Simulation summary

r2SCAN predicts that Sr8Mn2PtN8 [C2/m] has a formation energy relative to the convex hull of 13 meV/atom, an energy of cohesion of 4.27 eV atom⁻¹, a density of states at the Fermi level of 0.40 per eV per atom, a Sommerfeld parameter γ from the bare DOS at EF of 17.7 mJ/(mol K²), a density ρ of 5.18 g cm⁻³ and a ΔHf (incl. SOC) of -0.860 eV atom⁻¹.
r2SCAN predicts that LaPd2Si2 [P4/nmm, tetragonal] has a formation energy relative to the convex hull of 22 meV/atom, an energy of cohesion of 5.23 eV atom⁻¹, a density of states at the Fermi level of 0.50 per eV per atom, a Sommerfeld parameter γ from the bare DOS at EF of 5.90 mJ/(mol K²) and a density ρ of 7.38 g cm⁻³. Experimentally, LaPd2Si2 (I4/mmm) has a Sommerfeld coefficient of 6 mJ/(mol K²) (at a low temperature, from the heat capacity).
r2SCAN gives Ti6InSi [P-6m2] a formation energy relative to the convex hull of 69 meV/atom, an energy of cohesion of 4.69 eV atom⁻¹, a density of states at the Fermi level of 0.64 per eV per atom, a Sommerfeld parameter γ from the bare DOS at EF of 12.08 mJ/(mol K²) and a density ρ of 5.34 g cm⁻³.
r2SCAN gives YRuSi2 [P21/m, monoclinic] a formation energy relative to the convex hull of 0.0 meV/atom, an energy of cohesion of 5.84 eV atom⁻¹, a density of states at the Fermi level of 0.37 per eV per atom, a Sommerfeld parameter γ from the bare DOS at EF of 3.52 mJ/(mol K²) and a density ρ of 5.79 g cm⁻³.
r2SCAN predicts that Li2AlF6 [P42/mnm, tetragonal] has a formation energy relative to the convex hull of 91 meV/atom, an energy of cohesion of 4.40 eV atom⁻¹, a density of states at the Fermi level of 0.52 per eV per atom, a Sommerfeld parameter γ from the bare DOS at EF of 11.07 mJ/(mol K²) and a density ρ of 2.88 g cm⁻³.
r2SCAN gives Mg5InGa6 [Immm, orthorhombic] a formation energy relative to the convex hull of 76 meV/atom, an energy of cohesion of 2.42 eV atom⁻¹, a density of states at the Fermi level of 0.34 per eV per atom, a Sommerfeld parameter γ from the bare DOS at EF of 9.7 mJ/(mol K²) and a density ρ of 4.77 g cm⁻³.
r2SCAN predicts that Mg3ZnN [Pm-3m] has a formation energy relative to the convex hull of 132 meV/atom, an energy of cohesion of 2.66 eV atom⁻¹, a density of states at the Fermi level of 0.32 per eV per atom, a Sommerfeld parameter γ from the bare DOS at EF of 3.80 mJ/(mol K²) and a density ρ of 3.30 g cm⁻³.
r2SCAN gives CaZn2Ge2 [C2/m, monoclinic] a formation energy relative to the convex hull of 13 meV/atom, an energy of cohesion of 2.94 eV atom⁻¹, a density of states at the Fermi level of 0.11 per eV per atom, a Sommerfeld parameter γ from the bare DOS at EF of 1.30 mJ/(mol K²) and a density ρ of 5.49 g cm⁻³.
r2SCAN predicts that SrCaRu2Ge2 [P4mm] has a formation energy relative to the convex hull of 4 meV/atom, an energy of cohesion of 4.60 eV atom⁻¹, a density of states at the Fermi level of 0.29 per eV per atom, a Sommerfeld parameter γ from the bare DOS at EF of 4.08 mJ/(mol K²) and a density ρ of 5.99 g cm⁻³.
r2SCAN predicts that PdAu8Sn2 [Immm] has a formation energy relative to the convex hull of 76 meV/atom, an energy of cohesion of 3.50 eV atom⁻¹, a density of states at the Fermi level of 0.34 per eV per atom, a Sommerfeld parameter γ from the bare DOS at EF of 8.8 mJ/(mol K²), a density ρ of 15.21 g cm⁻³ and a ΔHf (incl. SOC) of -0.041 eV atom⁻¹.
r2SCAN predicts that ZrNiAl [P-62m] has a formation energy relative to the convex hull of 0.0 meV/atom, an energy of cohesion of 5.32 eV atom⁻¹, a density of states at the Fermi level of 0.34 per eV per atom, a Sommerfeld parameter γ from the bare DOS at EF of 2.43 mJ/(mol K²) and a density ρ of 6.18 g cm⁻³.
r2SCAN gives Pt3Sn2Ge2 [C2/m, monoclinic] a formation energy relative to the convex hull of 63 meV/atom, an energy of cohesion of 4.90 eV atom⁻¹, a density of states at the Fermi level of 0.33 per eV per atom, a Sommerfeld parameter γ from the bare DOS at EF of 5.53 mJ/(mol K²), a density ρ of 11.5 g cm⁻³ and a ΔHf (incl. SOC) of -0.405 eV atom⁻¹.
r2SCAN predicts that YAu3Zn2 [P63/mmc, hexagonal] has a formation energy relative to the convex hull of 10 meV/atom, an energy of cohesion of 3.46 eV atom⁻¹, a density of states at the Fermi level of 0.32 per eV per atom, a Sommerfeld parameter γ from the bare DOS at EF of 4.50 mJ/(mol K²), a density ρ of 12.12 g cm⁻³ and a ΔHf (incl. SOC) of -0.585 eV atom⁻¹.
r2SCAN gives CaScPdPt [F-43m, cubic] a formation energy relative to the convex hull of 77 meV/atom, an energy of cohesion of 4.89 eV atom⁻¹, a density of states at the Fermi level of 0.52 per eV per atom, a Sommerfeld parameter γ from the bare DOS at EF of 4.92 mJ/(mol K²), a density ρ of 8.41 g cm⁻³ and a ΔHf (incl. SOC) of -0.896 eV atom⁻¹.
r2SCAN gives HfCu2Au8 [C2/m, monoclinic] a formation energy relative to the convex hull of 25 meV/atom, an energy of cohesion of 3.97 eV atom⁻¹, a density of states at the Fermi level of 0.24 per eV per atom, a Sommerfeld parameter γ from the bare DOS at EF of 6.3 mJ/(mol K²), a density ρ of 17.03 g cm⁻³ and a ΔHf (incl. SOC) of -0.212 eV atom⁻¹.
r2SCAN gives Ti3Ir2Ge3 [P-62m, hexagonal] a formation energy relative to the convex hull of 67 meV/atom, an energy of cohesion of 5.67 eV atom⁻¹, a density of states at the Fermi level of 0.41 per eV per atom, a Sommerfeld parameter γ from the bare DOS at EF of 7.76 mJ/(mol K²), a density ρ of 9.76 g cm⁻³ and a ΔHf (incl. SOC) of -0.677 eV atom⁻¹.
r2SCAN gives La2Zn2In [P4/mbm] a formation energy relative to the convex hull of 28 meV/atom, an energy of cohesion of 3.12 eV atom⁻¹, a density of states at the Fermi level of 0.85 per eV per atom, a Sommerfeld parameter γ from the bare DOS at EF of 9.95 mJ/(mol K²) and a density ρ of 6.78 g cm⁻³.
r2SCAN gives Ti3Nb3Si2 [R32, rhombohedral] a formation energy relative to the convex hull of 96 meV/atom, an energy of cohesion of 5.78 eV atom⁻¹, a density of states at the Fermi level of 1.16 per eV per atom, a Sommerfeld parameter γ from the bare DOS at EF of 21.92 mJ/(mol K²) and a density ρ of 6.19 g cm⁻³.
r2SCAN predicts that Mg4CuAu2 [R-3m, rhombohedral] has a formation energy relative to the convex hull of 25 meV/atom, an energy of cohesion of 2.93 eV atom⁻¹, a density of states at the Fermi level of 0.28 per eV per atom, a Sommerfeld parameter γ from the bare DOS at EF of 4.62 mJ/(mol K²), a density ρ of 7.14 g cm⁻³ and a ΔHf (incl. SOC) of -0.438 eV atom⁻¹.
r2SCAN gives Ta5MnFe4 [P4/mmm, tetragonal] a formation energy relative to the convex hull of 38 meV/atom, an energy of cohesion of 6.23 eV atom⁻¹, a density of states at the Fermi level of 0.57 per eV per atom, a Sommerfeld parameter γ from the bare DOS at EF of 13.5 mJ/(mol K²), a density ρ of 13.74 g cm⁻³ and a ΔHf (incl. SOC) of -0.076 eV atom⁻¹.
r2SCAN gives La5Ni6Ga11 [Cmmm, orthorhombic] a formation energy relative to the convex hull of 51 meV/atom, an energy of cohesion of 4.19 eV atom⁻¹, a density of states at the Fermi level of 0.35 per eV per atom, a Sommerfeld parameter γ from the bare DOS at EF of 18.0 mJ/(mol K²) and a density ρ of 7.48 g cm⁻³.
r2SCAN gives Sr2PtZn2 [C2/m, monoclinic] a formation energy relative to the convex hull of 11 meV/atom, an energy of cohesion of 3.00 eV atom⁻¹, a density of states at the Fermi level of 0.60 per eV per atom, a Sommerfeld parameter γ from the bare DOS at EF of 7.05 mJ/(mol K²), a density ρ of 6.44 g cm⁻³ and a ΔHf (incl. SOC) of -0.538 eV atom⁻¹.
r2SCAN gives Pd9CuAg2 [P4/mmm, tetragonal] a formation energy relative to the convex hull of 9 meV/atom, an energy of cohesion of 3.91 eV atom⁻¹, a density of states at the Fermi level of 1.09 per eV per atom, a Sommerfeld parameter γ from the bare DOS at EF of 30.8 mJ/(mol K²) and a density ρ of 11.41 g cm⁻³.
r2SCAN gives C15 UOs2 a formation energy relative to the convex hull of 42 meV/atom, an energy of cohesion of 7.37 eV atom⁻¹, a density of states at the Fermi level of 1.27 per eV per atom, a Sommerfeld parameter γ from the bare DOS at EF of 9.00 mJ/(mol K²), a density ρ of 19.3 g cm⁻³ and a ΔHf (incl. SOC) of -0.226 eV atom⁻¹. Experiment gives UOs2 (Fd-3m) a density of 19.42 g/cm³ (MgCu2 type (C15), 297 K, X-ray powder diffraction).
r2SCAN gives Ni8Ga2P [Immm, orthorhombic] a formation energy relative to the convex hull of 79 meV/atom, an energy of cohesion of 4.52 eV atom⁻¹, a density of states at the Fermi level of 0.56 per eV per atom, a Sommerfeld parameter γ from the bare DOS at EF of 14.4 mJ/(mol K²) and a density ρ of 8.58 g cm⁻³.
r2SCAN predicts that Fe3Co5 [Amm2, orthorhombic] has a formation energy relative to the convex hull of 56 meV/atom, an energy of cohesion of 4.81 eV atom⁻¹, a density of states at the Fermi level of 0.66 per eV per atom, a Sommerfeld parameter γ from the bare DOS at EF of 12.48 mJ/(mol K²) and a density ρ of 8.50 g cm⁻³.
r2SCAN predicts that Ti8C3N [P63mc] has a formation energy relative to the convex hull of 39 meV/atom, an energy of cohesion of 6.32 eV atom⁻¹, a density of states at the Fermi level of 0.58 per eV per atom, a Sommerfeld parameter γ from the bare DOS at EF of 16.3 mJ/(mol K²) and a density ρ of 4.62 g cm⁻³.
r2SCAN gives Ni7GaSb2As2 [I4/mmm, tetragonal] a formation energy relative to the convex hull of 61 meV/atom, an energy of cohesion of 4.09 eV atom⁻¹, a density of states at the Fermi level of 0.34 per eV per atom, a Sommerfeld parameter γ from the bare DOS at EF of 9.5 mJ/(mol K²), a density ρ of 7.98 g cm⁻³ and a ΔHf (incl. SOC) of -0.235 eV atom⁻¹.
r2SCAN predicts that Zr2NiPt9 [P4/mmm, tetragonal] has a formation energy relative to the convex hull of 11 meV/atom, an energy of cohesion of 6.37 eV atom⁻¹, a density of states at the Fermi level of 0.64 per eV per atom, a Sommerfeld parameter γ from the bare DOS at EF of 18.2 mJ/(mol K²), a density ρ of 17.62 g cm⁻³ and a ΔHf (incl. SOC) of -0.745 eV atom⁻¹.
r2SCAN predicts that CaIr2Sn2 [P4/nmm, tetragonal] has a formation energy relative to the convex hull of 29 meV/atom, an energy of cohesion of 5.07 eV atom⁻¹, a density of states at the Fermi level of 0.43 per eV per atom, a Sommerfeld parameter γ from the bare DOS at EF of 5.05 mJ/(mol K²), a density ρ of 10.26 g cm⁻³ and a ΔHf (incl. SOC) of -0.481 eV atom⁻¹.
r2SCAN predicts that Hf4FePd15 [P4/mmm, tetragonal] has a formation energy relative to the convex hull of 0.0 meV/atom, an energy of cohesion of 5.33 eV atom⁻¹, a density of states at the Fermi level of 0.09 per eV per atom, a Sommerfeld parameter γ from the bare DOS at EF of 4.2 mJ/(mol K²), a density ρ of 12.66 g cm⁻³ and a ΔHf (incl. SOC) of -0.744 eV atom⁻¹.
r2SCAN predicts that YbPd2Si2 [I4/mmm] has a formation energy relative to the convex hull of 0.0 meV/atom, an energy of cohesion of 4.80 eV atom⁻¹, a density of states at the Fermi level of 0.97 per eV per atom, a Sommerfeld parameter γ from the bare DOS at EF of 11.45 mJ/(mol K²), a density ρ of 8.65 g cm⁻³ and a ΔHf (incl. SOC) of -0.892 eV atom⁻¹. In experiments on it, the Sommerfeld coefficient is 203 mJ/(mol K²) (ThCr2Si2 type).